{"formula": "BaCa2Ti2H14", "sg": "I4/mmm", "xc": "r2SCAN", "nearest neighbours (Ti–H) [Å]": 1.82, "nearest neighbours (Ca–H) [Å]": 2.36, "nearest neighbours (Ba–H) [Å]": 2.74}
{"formula": "NaMg2(SeO3)2(OH)", "sg": "#62", "xc": "HSE06", "calculated least direct gap [eV]": 6.03, "calculated band gap with spin-orbit coupling [eV]": 6.02}
{"formula": "Zr2Pt9Au", "sg": "#123", "xc": "r2SCAN", "states at Fermi level with spin-orbit coupling [per eV per atom]": 0.66}
{"formula": "InIrO4", "sg": "#14", "case": "at 300 K", "xc": "r2SCAN", "lattice thermal conductivity [W/(m K)]": 16, "isotopically pure lattice thermal conductivity [W/(m K)]": 16, "lattice thermal conductivity in 100 nm grains [W/(m K)]": 9.7, "lattice thermal diffusivity [mm²/s]": 6.2, "isochoric heat capacity [MJ/(m³ K)]": 2.64, "heat capacity weighted anharmonic linewidth percent of frequency": 0.84}
{"formula": "monoclinic sodium yttrium chloride", "sg": "#14", "xc": "r2SCAN+rVV10", "electron mass (at 17° from a) [m_e]": 5.1, "electron mass (at 17° from the normal to the ab plane) [m_e]": 11, "electron mass (along b) [m_e]": 15}
{"formula": "Sc2Zr3Ge4", "sg": "#14", "xc": "r2SCAN", "field gradient Vzz (Sc) [×10²¹ V/m²]": 1.20, "field gradient's asymmetry (Sc)": 0.86, "quadrupole coupling size (Sc) [MHz]": 6.40, "highest NQR line (Sc) [MHz]": 1.26}
{"formula": "HfTaFe2", "sg": "#225", "xc": "r2SCAN", "permittivity at 633 nm (ε1)": 8.2, "permittivity at 633 nm (ε2)": 25}
{"formula": "Rb3Cu8S6", "sg": "C2/m", "xc": "r2SCAN", "states at the Fermi level [per eV per atom]": 0.34}
{"formula": "Er5Co2Te2", "sg": "#63", "xc": "r2SCAN", "mean Bader charge (Er) [e]": 1.25, "mean Bader charge (Co) [e]": -1.63, "mean Bader charge (Te) [e]": -1.49}
{"formula": "TiIr", "sg": "Pm-3m", "xc": "AM05", "volume [Å³/atom]": 14.6, "expt.": "TiIr (P4/mmm): volume = 15.21 Å³/atom (diffraction)"}
{"formula": "TaNb2Ru", "sg": "#123", "xc": "r2SCAN", "states at the Fermi level [per eV per atom]": 0.46}
{"formula": "Zr2SbO6", "sg": "Cc", "xc": "HSE06", "calculated band gap [eV]": 3.13}
{"formula": "dilithium chromate (Li2CrO4)", "sg": "#148", "case": "hole carriers", "xc": "r2SCAN+SOC", "remark": "The holes are so heavy that they may hop rather than move in bands, which the calculation assumes", "highest power factor over relaxation time (300 K) [×10¹⁰ W/(m K² s)]": 4.9, "highest power factor over relaxation time (600 K) [×10¹⁰ W/(m K² s)]": 4.7, "highest power factor over relaxation time (900 K) [×10¹⁰ W/(m K² s)]": 3.9}
{"formula": "fluorite-type NiSi2(110) on a tetragonal WO3(001) substrate", "xc": "r2SCAN+rVV10", "shortest distance across [Å]": 1.62, "interface dipole [eV]": -1.21}
{"formula": "tetrafluorophosphorane (PHF4)", "sg": "#14", "xc": "r2SCAN+rVV10", "mean Bader basin volume (P) [Å³]": 3.4, "mean Bader basin volume (H) [Å³]": 7.3, "mean Bader basin volume (F) [Å³]": 14.9}
{"formula": "Cs2Ce2TiS6", "sg": "#12", "xc": "r2SCAN+rVV10", "volume [Å³/atom]": 30.5}
{"formula": "Sr2PuO5", "sg": "#15", "xc": "r2SCAN", "energy above hull [meV/atom]": 0.0, "cohesive energy [eV/atom]": 5.70, "density [g/cm³]": 6.49, "formation energy with spin-orbit coupling [eV/atom]": -3.137}
{"formula": "Ge3As2Te6", "sg": "#160", "xc": "r2SCAN+SOC", "remark": "The undoped crystal's own electrons and holes change the coefficient by 10 μV/K or more up to 10²⁰ per cm³ at 300 K, up to 10²⁰ at 600 K and up to 10²⁰ at 900 K, and the second set's often at heavier doping and lower temperature too. Those values hang on the overlap, and on giving electrons and holes the same relaxation time. r2SCAN can close a real gap. HSE06 gives these bands no gap", "undoped Seebeck coefficient (300 K) [μV/K]": 48, "undoped Seebeck coefficient (600 K) [μV/K]": 36, "undoped Seebeck coefficient (900 K) [μV/K]": 24}
{"formula": "Mg7In", "sg": "Fm-3m", "xc": "LDA", "remark": "without LO-TO splitting", "highest zone-center phonon frequency [cm-1]": 250}
{"formula": "CaYIrGa", "sg": "#38", "xc": "r2SCAN", "field gradient Vzz (Ca) [×10²¹ V/m²]": -2.15, "field gradient's asymmetry (Ca)": 0.19, "quadrupole coupling size (Ca) [MHz]": 2.12, "highest NQR line (Ca) [MHz]": 0.453, "field gradient Vzz (Y) [×10²¹ V/m²]": -6.39, "field gradient's asymmetry (Y)": 0.72}
{"formula": "IrZnIn2", "sg": "#194", "xc": "HSE06", "volume [Å³/atom]": 18.4}
{"formula": "Pd5Se8", "sg": "F-43m", "xc": "r2SCAN", "highest phonon frequency [cm-1]": 245, "mean phonon frequency [cm-1]": 156, "Debye temperature of the mean phonon frequency [K]": 300, "widest phonon gap [cm-1]": 15, "zero point energy [meV/atom]": 29.1, "isochoric specific heat at 298 K [J/(g K)]": 0.264}
{"formula": "SrPd2In3", "sg": "#63", "xc": "r2SCAN", "interband ε2 (0.5 eV)": 64, "interband ε2 (0.75 eV)": 43, "interband ε2 (1 eV)": 24, "interband ε2 (1.25 eV)": 19, "interband ε2 (1.5 eV)": 19, "interband ε2 (2 eV)": 18}
{"formula": "a-Ga2O3", "case": "F incorporated on the O site, mean over sites, Fermi level at the valence band's top, against F2 molecules and O2 molecules", "xc": "HSE06", "remark": "this method failed its lab check; a learned potential made the glass", "formation energy (charge +1) [eV]": -3.33, "formation energy (charge -1) [eV]": 4.81}
{"formula": "Ca2SCl2", "sg": "P-3m1", "xc": "r2SCAN+D3(BJ)", "remark": "doubtful", "hole mass (harmonic mean over directions) [m_e]": 1.026}
{"formula": "Y3Sc", "sg": "#59", "xc": "r2SCAN", "formation energy [eV/atom]": 0.02}
{"formula": "Gd2GeB2O8", "sg": "#60", "case": "at 300 K", "xc": "r2SCAN", "frequency below which heat is carried (50%) [cm-1]": 58, "frequency below which heat is carried (90%) [cm-1]": 253}
{"formula": "Li3CrV2Se6", "sg": "C2/m", "xc": "r2SCAN", "states at the Fermi level [per eV per atom]": 0.26}
{"formula": "Ti3GaAlC2", "sg": "#160", "xc": "r2SCAN", "volume [Å³/atom]": 13.0}
{"formula": "silver indium tungsten oxide (AgInW2O8)", "sg": "#13", "case": "neutral missing Ag atom, Ag-rich", "xc": "r2SCAN", "formation energy [eV]": 1.33}
{"formula": "Gd5In3O", "sg": "#140", "xc": "r2SCAN", "remark": "metallic, and in good metals electrons carry most of the heat", "bulk over shear modulus": 1.80, "longitudinal sound speed [km/s]": 3.62, "transverse sound speed [km/s]": 2.05, "mean sound speed [km/s]": 2.27, "Debye temperature [K]": 226, "minimum lattice thermal conductivity [W/(m K)]": 0.48}
{"formula": "Au2PdAl", "sg": "P4/mmm", "xc": "r2SCAN", "states at the Fermi level per eV per atom of its element (Au 5d)": 0.16, "states at the Fermi level per eV per atom of its element (Pd 4d)": 0.46, "states at the Fermi level per eV per atom of its element (Al 3p)": 0.68}